Task: estimate the DFT-PBEsol result for A15 Zr3Hg.
Answer: frequency of the lowest Γ-point optical mode (negative values denote imaginary frequencies) 82.72 cm^-1, coefficient of linear expansion at 300 K averaged over the three principal axes 8.992 10⁻⁶/K, heat-capacity-weighted average of the mode Grüneisen parameters at 300 K 1.625, heat capacity at constant pressure (300 K) 99.36 J/(mol K) and entropy at 298.15 K 152.88 J/(mol K)

Task: estimate the DFT-r2SCAN result for Al4P2AsSb (No. 111).
Answer: frequency of the lowest Γ-point optical mode (negative values denote imaginary frequencies) 94.84 cm^-1, coefficient of linear expansion at 300 K averaged over the three principal axes 3.813 10⁻⁶/K, heat-capacity-weighted average of the mode Grüneisen parameters at 300 K 0.564, heat capacity at constant pressure (300 K) 172.56 J/(mol K) and entropy at 298.15 K 200.32 J/(mol K)

Task: estimate the DFT-r2SCAN result for hcp elemental rhodium (Rh) (No. 194).
Answer: frequency of the lowest Γ-point optical mode (negative values denote imaginary frequencies) 150.7 cm^-1, coefficient of linear expansion at 300 K averaged over the three principal axes 8.401 10⁻⁶/K, CTE perpendicular to c at 300 K 8.038 10⁻⁶/K, linear thermal expansion coefficient parallel to the c axis at 300 K 9.128 10⁻⁶/K, heat-capacity-weighted average of the mode Grüneisen parameters at 300 K 2.380 and heat capacity at constant pressure (300 K) 25.16 J/(mol K)
When Rh (Fm-3m) is measured, the linear thermal expansion coefficient is 8 10⁻⁶/K (at STP) and the Grüneisen parameter is 2.26 (at normal volume (V/V0 = 1)). When Rh (fcc (A1), Fm-3m) is measured, the linear thermal expansion coefficient is 8.5 10⁻⁶/K (273 to 373 K). When Rh (fcc, Fm-3m) is measured, the linear thermal expansion coefficient is 8.3 10⁻⁶/K (293 to 373 K). When Rh (phase not stated) is measured, the heat capacity is 25 J/(mol K) (mean value, about room temperature to 100 C).

Q: What does DFT-r2SCAN give for monoclinic hafnium(IV) oxide (HfO2) (No. 14) (under 6 GPa pressure)?
A: The frequency of the lowest Γ-point optical mode (negative values denote imaginary frequencies) is 140.1 cm^-1, the coefficient of linear expansion at 300 K averaged over the three principal axes is 4.924 10⁻⁶/K, the heat-capacity-weighted average of the mode Grüneisen parameters at 300 K is 0.952, the heat capacity at constant pressure (300 K) is 55.29 J/(mol K) and the entropy at 298.15 K is 52.32 J/(mol K).
As measured, HfO2 (P21/c) at ambient pressure has a heat capacity of 60.3 J/(mol K) (298.15 K, evaluated compilation). As measured, HfO2 (monoclinic, P21/c) at ambient pressure has a linear thermal expansion coefficient of 6.5 10⁻⁶/K (273 to 673 K) and a standard entropy of 59.4 J/(mol K) (298 K).

Q: What does DFT-PBEsol give for Bi2O2Se (bismuth oxyselenide) (No. 139)?
A: The frequency of the lowest Γ-point optical mode (negative values denote imaginary frequencies) is 54.73 cm^-1, the coefficient of linear expansion at 300 K averaged over the three principal axes is 16.54 10⁻⁶/K, the CTE perpendicular to c at 300 K is 14.84 10⁻⁶/K, the linear thermal expansion coefficient parallel to the c axis at 300 K is 19.93 10⁻⁶/K, the heat-capacity-weighted average of the mode Grüneisen parameters at 300 K is 2.086 and the heat capacity at constant pressure (300 K) is 115.70 J/(mol K).
Experimentally, it has a linear thermal expansion coefficient of 28.2 10⁻⁶/K (along c, 298 to 398 K, X-ray diffraction).

Q: What does DFT-PBEsol give for YInAl2N4 (No. 82)?
A: The frequency of the lowest Γ-point optical mode (negative values denote imaginary frequencies) is 162.9 cm^-1, the average ε∞ is 6.244, the coefficient of linear expansion at 300 K averaged over the three principal axes is 3.072 10⁻⁶/K, the heat-capacity-weighted average of the mode Grüneisen parameters at 300 K is 0.633, the heat capacity at constant pressure (300 K) is 142.88 J/(mol K) and the entropy at 298.15 K is 132.96 J/(mol K).

Task: estimate the DFT-r2SCAN result for In2PBi (No. 122).
Answer: frequency of the lowest Γ-point optical mode (negative values denote imaginary frequencies) 36.19 cm^-1, coefficient of linear expansion at 300 K averaged over the three principal axes 5.027 10⁻⁶/K, heat-capacity-weighted average of the mode Grüneisen parameters at 300 K 0.598, heat capacity at constant pressure (300 K) 94.72 J/(mol K) and entropy at 298.15 K 164.00 J/(mol K)

Q: What does PET-OMAD-S (machine-learned potential) give for CSi5 (No. 10)?
A: The frequency of the lowest Γ-point optical mode (negative values denote imaginary frequencies) is 95.81 cm^-1, the coefficient of linear expansion at 300 K averaged over the three principal axes is 1.321 10⁻⁶/K, the heat-capacity-weighted average of the mode Grüneisen parameters at 300 K is 0.223, the heat capacity at constant pressure (300 K) is 112.80 J/(mol K) and the entropy at 298.15 K is 108.42 J/(mol K).